| Compound | Space group | Case | experimental value | Functional | Volume [A^3/atom] |
|---|---|---|---|---|---|
| Hg0.629Cd0.371Te | F-43m | random alloy | - | r²SCAN+rVV10 | 34.7 |
| Pd-Pt-In compound Pd5Pt5In2 | C2/m, monoclinic | - | - | DFT (r2SCAN) | 15.7 |
| Ta2WTe4S2 | Cm, monoclinic | - | - | r²SCAN+D3(BJ) | 24.2 |
| alpha-Y2TiO5 | - | - | - | DFT (r2SCAN) | 13.4 |
| cobalt aluminum oxide CoAl2O4 | Fd-3m, cubic | - | - | hybrid DFT (HSE06) | 9.5 |
| Sc3Zr | Cmmm | - | - | BLYP | 24.4 |
| Sb4Te3 | R-3m, rhombohedral | - | - | MACE-MPA-0 (machine-learned potential) | 33.1 |
| sodium mercury antimonide NaHgSb | F-43m, cubic | - | - | r²SCAN+rVV10 | 26.4 |
| calcite-type YbBO3 | - | - | YbBO3 (P63/mcm): volume 10.53 Å³/atom (diffraction) | DFT (PBEsol) | 11.1 |
| In-Sn-Cu compound InSnCu2 | P-3m1, trigonal | 2 + 2 superlattice | - | hybrid DFT (HSE06) | 18.9 |
| Sc-Mg-Fe compound Sc5Mg2Fe2 | Cmce, orthorhombic | - | - | DFT (r2SCAN) | 21.7 |
| K2TeOF4 | Cmcm, orthorhombic | - | volume 17.95 Å³/atom (diffraction) | DFT (r2SCAN) | 17.5 |
| ruthenium silver fluoride RuAgF6 | P-31c, trigonal | - | - | DFT (r2SCAN) | 14.7 |
| yttrium palladium germanide YPd3Ge2 | C2/m, monoclinic | - | - | DFT (r2SCAN) | 17.5 |
| Ta-Nb-W-Mo compound TaNbWMo | P4mm, tetragonal | - | - | SevenNet-0 (machine-learned potential) | 17.0 |
| PbGaSbO4 | P4_2/m, tetragonal | - | - | DFT (r2SCAN) | 15.2 |